Formation energy: calculated and measured

orthorhombic BaSi2O5: expt.: -585.5 kcal/mol, or -3.174 eV/atom (formation enthalpy, 298 K); -2553 kJ/mol, or -3.307 eV/atom (formation enthalpy, 298 K, calorimetry); -609 kcal/mol, or -3.301 eV/atom (formation enthalpy, 298 K); -2553.1 kJ/mol, or -3.3076 eV/atom (formation enthalpy, 298 K) | calculated: PBE0 -3.065 eV/atom; hybrid DFT (HSE06) -3.053 eV/atom; DFT (r2SCAN) -3.175 eV/atom
monoclinic CrCl3: expt.: -560 kJ/mol, or -1.45 eV/atom (formation enthalpy, monoclinic); -136.2 kcal/mol, or -1.477 eV/atom (formation enthalpy, violet form); -570.3 kJ/mol, or -1.478 eV/atom (formation enthalpy, monoclinic, 298 K) | calculated: DFT-PBE -1.186 eV/atom; DFT-PBEsol -1.18 eV/atom; DFT (r2SCAN) -1.531 eV/atom
CeSn3 (Pm-3m): expt.: -234.4 kJ/mol, or -0.6073 eV/atom (formation enthalpy, powder, direct calorimetry); -49.08 kcal/mol, or -0.5321 eV/atom (formation enthalpy, AuCu3 type, 298 K, DTA) | calculated: DFT-PBEsol -0.577 eV/atom; hybrid DFT (HSE06) -0.591 eV/atom; PBE0 -0.577 eV/atom
rhombohedral CaUO4: expt.: -478.4 kcal/mol, or -3.458 eV/atom (formation enthalpy, 298 K); -2002.3 kJ/mol, or -3.4587 eV/atom (formation enthalpy, 298.15 K, solution calorimetry) | calculated: DFT (r2SCAN) -3.479 eV/atom; DFT-PBEsol -3.277 eV/atom; DFT-PBE -3.211 eV/atom